DFT results

DFT (PBEsol) run on Ca4Ag3AuP4 (Imm2) (remark: without LO-TO splitting) finished: ω_max(Γ) = 320 1/cm
DFT (r2SCAN) run on Ti4CrMoCo2 (P4/mmm), 1 + 1 superlattice (remark: doubtful: it includes the strain energy of another functional's geometry) finished: ΔEf = -0.18 eV per atom
r2SCAN shifted to the HSE06 gap run on perovskite lanthanum indate finished: zero-frequency electronic refractive index = 2.04, high-frequency relative permittivity = 4.18, n(589 nm) = 2.09, long-wavelength Δn = 0.031, 589 nm birefringence = 0.032, Abbe number Vd = 34
DFT (PBEsol) run on (10-10)-oriented hexagonal InCuY surface (P-62m), 19.3 Å thick film finished: E_vac − EF = 3.40 eV
DFT (LDA) run on TlSnI3 (R-3) finished: computed E_gap = 1.72 eV
r2SCAN+U run on CoCrV4O12 (P1) finished: specific heat cv at 298 K = 0.646 J g⁻¹ K⁻¹
r2SCAN+rVV10 run on hexagonal CuKTe (P-6m2) finished: ΔEf = -0.68 eV per atom
r2SCAN+rVV10 run on hexagonal MnNa6Te4 (P63mc) finished: single-axis rms displacement u_rms (Na, 0 K) = 0.080 angstrom, single-axis rms displacement u_rms (Mn, 0 K) = 0.052 angstrom, single-axis rms displacement u_rms (Te, 0 K) = 0.047 angstrom
DFT (r2SCAN) run on monoclinic BiLaRb2S4 (P2/m), Ti replacing La, 1 out of 4 finished: net magnetic moment of the simulation cell (spin only) = 1 μB, highest spin moment of any atom = 0.891 μB
DFT (r2SCAN) run on triclinic RuSrO4Cl (P-1) finished: Ru quadrupolar coupling constant CQ (absolute value) = 134 MHz, highest zero-field quadrupole resonance frequency of the Ru nuclei = 39.2 MHz, principal EFG component Vzz at the Cl site = -2.34 ×10²¹ V/m², EFG asymmetry parameter η at the Cl site = 0.79, Cl quadrupolar coupling constant CQ (absolute value) = 4.63 MHz, highest zero-field quadrupole resonance frequency of the Cl nuclei = 2.54 MHz
DFT (r2SCAN) run on RbS2IO8 (C2/m) (remark: has imaginary modes) finished: phonon ω_min (imaginary modes negative) = -26 1/cm, largest phonon frequency in the Brillouin zone = 1353 1/cm, maximum ωLO(Γ) = 1353 1/cm
DFT (r2SCAN) run on ZrNiZnAl (F-43m) finished: imaginary part of the interband dielectric function at 3 eV = 19, imaginary part of the interband dielectric function at 5 eV = 11
hybrid DFT (HSE06) run on MgIn2S4 (Fd-3m), interstitial H finished: (+/-) transition level above the valence band = 2.31 eV, (+/-) transition level below the conduction band = 0.44 eV
r2SCAN+rVV10 run on orthorhombic Bi2PdRhSr2 (Ibam) finished: Rh-projected spin moment magnitude from a calculation with spin-orbit coupling = 0.46 μB
MACE-MPA-0 (machine-learned potential) run on fluorite-type iron disilicide, biaxial ε∥ = +0.5%, (111) plane finished: cell volume per atom = 13.2 A^3/atom; vs experimental value: unstrained FeSi2 (P4/mmm): volume 12.88 Å³/atom (diffraction)
DFT (r2SCAN) run on rhombohedral Ir2NiGe3 (R-3c) finished: Bader volume averaged over Ni sites = 12.3 Å³, Bader volume averaged over Ir sites = 19.3 Å³, Bader volume averaged over Ge sites = 14.1 Å³
r2SCAN+rVV10 run on monoclinic Bi2Sr6PI3 (C2/m) finished: energy above hull (E_hull) = 18 meV per atom, atomisation energy per atom = 3.59 eV per atom, ρ = 4.90 g/cc, formation energy per atom including spin-orbit coupling = -1.516 eV per atom
DFT (r2SCAN) run on triclinic Be4GeSi3N8 (P1) finished: B0 = 229 GPa
r2SCAN+rVV10 run on orthorhombic SrTeSe3 (Pnma) finished: elastic stiffness constant C44 = 27.2 GPa, elastic stiffness constant C55 = 29.4 GPa, elastic stiffness constant C66 = 37.7 GPa
DFT (r2SCAN) run on orthorhombic In5Mg5Sr2 (Pmmm) finished: ΔEf = -0.27 eV per atom
PBEsol+D3 run on SrMgBi (I4/mmm) (remark: doubtful: it includes the strain energy of another functional's geometry) finished: ΔEf = -0.73 eV per atom
DFT (r2SCAN) run on monoclinic Sn3Pd2Sr2 (C2/m) finished: ρλ product along the least favorable axis = 24.0 ×10⁻¹⁶ Ω m²
HSE06 + SOC run on hexagonal BiCO3F (P-62m), negative charge carriers (e⁻) finished: Seebeck coefficient at 900 K and a carrier concentration of 1e+18 cm⁻³ = -704 μV/K, Seebeck coefficient at 900 K and a carrier concentration of 1e+19 cm⁻³ = -506 μV/K, Seebeck coefficient at 900 K and a carrier concentration of 1e+20 cm⁻³ = -310 μV/K, Seebeck coefficient at 900 K and a carrier concentration of 1e+21 cm⁻³ = -139 μV/K
DFT (r2SCAN) run on triclinic Na2PdSe2O8 (P-1) (remark: without LO-TO splitting) finished: ω_max(Γ) = 935 1/cm
DFT (r2SCAN) run on (100)-oriented cubic ZnTb surface (Pm-3m), top layer Tb, then Zn finished: E_vac − EF = 3.20 eV
r2SCAN with HSE06 band edges run on orthorhombic Sn7TiO16 (Immm), Ti interstitial (remark: further charges may be stable) finished: (+/0) donor level above the valence band = 3.37 eV, donor ionization energy (+/0) = 0.02 eV
DFT (r2SCAN) run on tetragonal MnUAsN (P4/nmm) finished: plasma frequency = 0.73 eV, square root of the mean-square Fermi velocity = 0.93 ×10⁵ m/s, electrical resistivity times electron MFP = 100 ×10⁻¹⁶ Ω m², smallest intraband plasma frequency = 0.15 eV, ħω_p (max) = 0.89 eV, ρλ product along the best axis = 68.4 ×10⁻¹⁶ Ω m²
hybrid DFT (HSE06) run on rhombohedral TiSc2CaO6 (R3), Ti monovacancy finished: (4+/3+) transition level above the valence band = 0.64 eV, (4+/3+) transition level below the conduction band = 4.56 eV, (+/0) donor level above the valence band = 1.30 eV, donor ionization energy (+/0) = 3.90 eV
DFT (r2SCAN) run on tetragonal In4Y3Sr (P4/mmm) finished: principal EFG component Vzz at the Sr site = -0.11 ×10²¹ V/m², EFG asymmetry parameter η at the Sr site = 0.00, Sr quadrupolar coupling constant CQ (absolute value) = 0.815 MHz, highest zero-field quadrupole resonance frequency of the Sr nuclei = 0.136 MHz, principal EFG component Vzz at the In site = -0.98 ×10²¹ V/m², EFG asymmetry parameter η at the In site = 0.89
MGGAC run on HfNb7C6Si2 (P3m1), W substituting for Nb (site 5 of 7), 14.3% W finished: average DOS within approximately ±0.4 eV of the Fermi level = 0.352 states/eV per atom
DFT (r2SCAN) run on tetragonal TaNdNaKO5 (P4/nmm) finished: Ta–O nearest-neighbor distance = 1.84 angstrom, Na–O nearest-neighbor distance = 2.26 angstrom, Nd–O nearest-neighbor distance = 2.48 angstrom, K–O nearest-neighbor distance = 2.88 angstrom
DFT (r2SCAN) run on trigonal IrLaSrO6 (P-31c) finished: mean-field transition temperature TMF = 221 K, paramagnetic Curie temperature θp = 221 K, magnon band width = 81 meV